* La3Au2Ga9 (Immm): r2SCAN electronic density of states N(EF) with SO coupling 0.36 per eV per atom
* CdAg2SiSe3S (No. 8), indium dopant on a silicon site: the study of a defect (r2SCAN+rVV10, against HSE06's band edges) ΔHf of the defect at EF = E_VBM + Eg/2 in its most favorable growth limit 0.34 eV, formation energy of the defect on its preferred site (Fermi level at midgap, most favourable chemical potentials) 0.34 eV
* gamma′-Ni3Al (Pm-3m): r2SCAN average DOS within approximately ±0.4 eV of the Fermi level 0.611 states/eV per atom, spin polarization near EF -50.94 %, maximum site-projected spin moment 0.350 μ_B; vs experimental value: ordered moment = 0.075 μB (cubic Cu3Au type (L1_2), for Ni, magnetisation)
* C14H28CuN2O12S2 (P-1): r2SCAN+rVV10 opposite-spin valence band edge below the VBM 0.01 eV, opposite-spin CBM relative to the overall CBM 2.59 eV
* TiCu4Te4 (No. 121): r2SCAN largest longitudinal component of the piezoelectric stress tensor in any direction 0.11 C m⁻², maximum longitudinal piezoelectric strain coefficient 1.6 pC/N, largest piezoelectric shear constant d 3.6 pC/N, magnitude of the hydrostatic piezoelectric coefficient dh 0.0 pC/N, maximum longitudinal piezoelectric voltage coefficient g33* 14.4 mV m/N, highest electromechanical coupling constant K² (thickness mode) 0.1 %
* TlYbS2 (R-3m), at 300 K: r2SCAN median group speed of heat-carrying modes in the direction of poorest heat conduction 0.95 km/s, median τ of heat-carrying phonons along the direction of lowest κ 12 ps
* Heusler MnNi2Sb (Fm-3m): PET-OMat-S (machine-learned potential) (remark: without LO-TO splitting) ω_max(Γ) 195 cm-1
* ZnNi6Zr (No. 187): HSE06 computed electronic band gap 0.00 eV
* TlRh2As2 (No. 139): r2SCAN shear modulus G 25 GPa, Young's modulus 65 GPa
* LiScO2 (lithium scandate) (No. 141), antisite lithium on the scandium sublattice: r2SCAN with HSE06 band edges zero-phonon transition energy for electron capture by the q = -1 defect 4.43 eV, reorganisation energy λ for electron capture by a centre of charge -1 1.36 eV, avg. phonon energy (e⁻ capture at q = -1) 62 meV, lower-bound estimate of the Huang–Rhys parameter S for electron trapping in charge state -1 21.9, classical activation energy for non-radiative electron capture by a centre of charge -1 1.74 eV, vertical emission energy for radiative electron capture by the -1 state 3.07 eV
* CrYF6 (No. 148): r2SCAN shear modulus G 22 GPa, Young's modulus 39 GPa
* Zn2DyCeAs2O2 (No. 99): r2SCAN (remark: 4f levels left out) net magnetic moment excluding Dy 4f moments 1 μB per formula unit, magnetization μ0M (Dy-4f moments not included) 0.082 T
* TaZr3C (No. 221): LDA+SOC computed electronic band gap 0.00 eV
* Si2(CN2)N2 (Aea2), Si vacancy: r2SCAN with HSE06 band edges charge-state transition level (-4/-3) referenced to the VBM 4.33 eV, charge-state transition level (-4/-3) under the CBM 1.44 eV
* AlGaMo (No. 2): r2SCAN unscreened free-electron (Drude) plasma energy 1.76 eV, lowest principal unscreened plasma frequency 1.56 eV, energy of the lowest plasmon mode 18.15 eV, opaque-surface solar absorptance α_sol 49 %, luminous transmittance T_lum for a 10 nm thin film 20 %, hyperbolic bandwidth 0.00 eV
* RuSi (ruthenium monosilicide) (No. 71): r2SCAN temperature coefficient of resistance (TCR) at 300 K 0.38 % per K, electrical resistivity at 77 K 2.2 uOhm cm, resistivity of a 8 nm nanowire along the most favorable of the three axes at 300 K 17 uOhm cm, current-weighted electron mean free path at 300 K 7.6 nm, transport relaxation time τtr (Drude model, 300 K) 14 fs, electronic thermal conductivity from the Wiedemann–Franz law at 300 K 37 W/mK